Computed values

crystal & symmetry & case & theory & remark & result & measured \\
\hline
AlF$_4$Rb & P4/mmm, tetragonal & holes & r2SCAN with spin–orbit coupling & The holes are so heavy that they may hop rather than move in bands, which the calculation assumes & Seebeck coefficient S at T = 600 K and doping concentration 1e+18 cm⁻³ 874 μV/K; Seebeck coefficient S at T = 600 K and doping concentration 1e+19 cm⁻³ 676 μV/K; Seebeck coefficient S at T = 600 K and doping concentration 1e+20 cm⁻³ 477 μV/K; Seebeck coefficient S at T = 600 K and doping concentration 1e+21 cm⁻³ 280 μV/K & - \\
Sr2Tc2Si2C & C2/m & - & DFT (r2SCAN) & - & formation energy per atom -0.44 eV/atom & - \\
Au$_6$Bi$_2$Ge & P$\bar{3}$m1, trigonal & - & hybrid DFT (HSE06) & doubtful: it includes the strain energy of another functional's geometry & formation energy per atom 0.07 eV/atom & - \\
BCo$_2$ & I4/mcm, tetragonal & F substitutional on B, 1 in every 8 substituted & DFT (LDA) & doubtful: it includes the strain energy of another functional's geometry & energy of substitution 2.38 eV & - \\
ordered HgS$_{0.8}$Te$_{0.2}$ & R3m, rhombohedral & - & PET-MAD-S 1.6 (machine-learned potential) & - & volume 27.8 Å3/atom & - \\
MgAl$_2$C$_2$ (10$\bar{1}$1) with a RuSi (100) overlayer & - & - & r2SCAN+rVV10 & - & ideal work of separation (W$_{sep}$) 2.21 J/m2; minimum distance across the interface d$_{min}$ 1.95 Å; interfacial dipole energy 1.24 eV & - \\
C$_{12}$H$_{11}$CuIN$_3$O & P$\bar{1}$, triclinic & - & r2SCAN+rVV10 shifted to the HSE06 gap & - & n (λ = 589 nm, E at 36° to a) 1.86; refractive index (589 nm, 35° from c) 1.96; real part of the refractive index at 589 nm with the electric field 16° off the b axis 2.03 & - \\
PbSi$_7$ & R3, rhombohedral & - & DFT (r2SCAN) & without LO-TO splitting & highest-frequency Γ mode without LO–TO splitting 476 cm-1 & - \\
KPuSe$_2$ & R$\bar{3}$m, rhombohedral & - & r2SCAN+rVV10 & - & absolute local spin moment on Pu including SOC 4.66 Bohr magnetons; total spin magnetic moment with spin-orbit coupling 4.85 μB per formula unit & - \\
AuCu$_4$Ge$_3$La$_2$ & P$\bar{4}$m2, tetragonal & - & DFT (r2SCAN) & - & main component V$_{zz}$ of the EFG tensor at La 2.80 ×10²¹ V/m²; lanthanum electric field gradient (EFG) asymmetry parameter 0.91; size of the La NMR quadrupolar coupling C$_Q$ 14.0 MHz; highest La NQR frequency 2.73 MHz & - \\
Au$_4$Bi$_2$GaIn & P2/m, monoclinic & - & DFT (r2SCAN) & - & per-atom electron population of the occupied Bi(6p) states 3.1; mean energy of the filled bismuth 6p states measured from the Fermi level -3.18 eV & - \\
CaInMg$_2$ & F$\bar{4}$3m, cubic & - & DFT (r2SCAN) & - & interband contribution to ε$_2$ at 0.5 eV 0.00; interband contribution to ε$_2$ at 0.75 eV 3.5; interband contribution to ε$_2$ at 1 eV 21; interband contribution to ε$_2$ at 1.25 eV 39; interband contribution to ε$_2$ at 1.5 eV 51; interband contribution to ε$_2$ at 2 eV 26 & - \\
CsCuS$_3$ & C2/c, monoclinic & - & r2SCAN+rVV10 & - & calculated minimum vertical gap between the valence and conduction bands 1.27 eV & - \\
CuSe$_6$V$_3$ & P$\bar{1}$, triclinic & - & DFT (r2SCAN) & - & magnetic moment per atom 0.41 Bohr magnetons per atom & - \\
IrRbTe$_2$ & R$\bar{3}$m, rhombohedral & - & r2SCAN+rVV10 & - & ΔE(VB1–VB2) 0.10 eV & - \\
a-SiO$_2$-CaO-B$_2$O$_3$ (24.9 mol% CaO and 8.1 mol% B$_2$O$_3$, balance SiO$_2$) & - & - & r2SCAN+rVV10 & a learned potential made the glass & harmonic specific heat at 500 K 0.963 kJ/(kg K); harmonic specific heat at 600 K 1.02 kJ/(kg K) & - \\
Ca$_3$NaO$_6$Pt & R$\bar{3}$c, rhombohedral & - & DFT (r2SCAN) & - & size of the Ca NMR quadrupolar coupling C$_Q$ 2.34 MHz; highest Ca NQR frequency 0.492 MHz; main component V$_{zz}$ of the EFG tensor at O 10.8 ×10²¹ V/m²; oxygen electric field gradient (EFG) asymmetry parameter 0.21; size of the O NMR quadrupolar coupling C$_Q$ 6.71 MHz; highest O NQR frequency 2.00 MHz & - \\
MnAlF5 & C2/c & - & r2SCAN+U & - & formation energy per atom -3.47 eV/atom & - \\
AtBi$_2$GdO$_4$ & P4/mmm, tetragonal & - & r2SCAN shifted to the HSE06 gap & - & refractive index perpendicular to the c axis at 589 nm 2.94; refractive index along the c axis at 589 nm 2.66 & - \\
Mo$_7$S$_{16}$Si & Cm, monoclinic & - & r2SCAN+D4 & - & calculated VBM–CBM gap 0.06 eV & - \\
pyrite-type N$_2$Pd & Pa$\bar{3}$, cubic & - & DFT (r2SCAN) & - & mean vibrational frequency 421 cm-1; first-moment Debye temperature 807 K; widest phononic band gap 869 cm-1; ZPE 78.3 meV/atom; constant-volume specific heat capacity at 298 K 0.414 kJ/(kg K) & - \\
BaAl2Si2O8 & P21/c & - & DFT (r2SCAN) & - & average atomic basin volume of barium from Bader analysis 25.6 Å3; average atomic basin volume of aluminum from Bader analysis 3.5 Å3; average atomic basin volume of silicon from Bader analysis 2.8 Å3; average atomic basin volume of oxygen from Bader analysis 18.3 Å3 & - \\
Ba$_2$HoInSe$_5$ & Cmc2$_1$, orthorhombic & - & hybrid DFT (HSE06) & 4f levels left out & calculated minimum vertical gap between the valence and conduction bands 2.05 eV & - \\
CuRh$_2$Y$_3$ & P4/mmm, tetragonal & - & DFT (r2SCAN) & metallic, and in good metals electrons carry most of the heat & bulk-to-shear modulus ratio 2.98; longitudinal sound velocity 4.41 km/s; speed of sound (transverse waves) 2.12 km/s; mean sound velocity v$_m$ 2.38 km/s; θ$_D$ 260 K; minimum lattice contribution to the thermal conductivity 0.65 W/mK & - \\
4H-SiC & P63mc & Ge on Si's site next to Mg on Si's site & hybrid DFT (HSE06) & shallow levels aren't counted & highest thermodynamically stable charge state 1 e; most negative stable charge state -2 e & - \\
ScIn$_3$/diamond (110) contact & - & - & DFT (r2SCAN) & - & interfacial energy 3.76 J/m2 & - \\
rocksalt SeSn & - & -4.5% strain applied along the [111] axis & DFT (r2SCAN) & - & volume 26.8 Å3/atom & unstrained SeSn (Fm-3m): volume 27.27 Å³/atom (diffraction) \\
Al$_3$PdZr$_2$ & R$\bar{3}$m, rhombohedral & - & DFT (r2SCAN) & - & ρ$_{ab}$ (phonon-limited, 300 K) 48.24 μΩ·cm; c-axis electron-phonon resistivity at 300 K 27.84 μΩ·cm; λ 0.334; electron mean free path λ (300 K) 4.821 nm & - \\
corundum-type In$_2$S$_3$ & - & - & HSE06 with spin–orbit coupling & - & undoped conductivity σ divided by scattering time τ at 900 K 0.0021 ×10¹⁸ per Ω m s & - \\
Fe$_2$Rb$_3$S$_4$ & Pnma, orthorhombic & T = 300 K & r2SCAN+rVV10 & - & ω at 50% κ$_{ph}$ accumulation 29 cm-1; ω at 90% κ$_{ph}$ accumulation 96 cm-1 & - \\
GaInY$_3$ & Fmm2, orthorhombic & - & DFT (r2SCAN) & - & distance between the nearest indium and gallium atoms 2.90 Å; distance between the nearest yttrium and gallium atoms 2.91 Å; nearest-neighbour In–In distance 2.95 Å; distance between the nearest yttrium and indium atoms 3.06 Å & - \\
NiRu(11$\bar{2}$0) & P3m1, trigonal & t$_{film}$ = 6.6 Å & DFT-PBEsol & - & mean NN distance 2.433 Å; film thickness measured between the outermost atomic centers 5.157 Å; minimum distance between any two atoms 2.363 Å & - \\